First-principles data

PET-OMAD-S (machine-learned potential) predicts that SrPd2As2 (I4/mmm, tetragonal) has a lowest optical phonon at the zone centre (negative if imaginary) of 26.52 cm⁻¹, a mean linear thermal expansion coefficient at 300 K of 18.47 10⁻⁶/K, a mean Grüneisen parameter at 300 K of 2.286, a heat capacity at constant pressure at 300 K of 125.10 J/(mol K) and an entropy at 298.15 K of 210.10 J/(mol K). As measured, SrPd2As2 (I4/mmm) has a heat capacity of 124 J/(mol K) (300 K, relaxation calorimetry). r2SCAN gives SrGa2P2 (P6_3/mmc, hexagonal) a lowest optical phonon at the zone centre (negative if imaginary) of 58.26 cm⁻¹, a mean linear thermal expansion coefficient at 300 K of 9.726 10⁻⁶/K, a thermal expansion coefficient across the c axis at 300 K of 9.204 10⁻⁶/K, a thermal expansion coefficient along the c axis at 300 K of 10.77 10⁻⁶/K, a mean Grüneisen parameter at 300 K of 1.156 and a heat capacity at constant pressure at 300 K of 115.45 J/(mol K).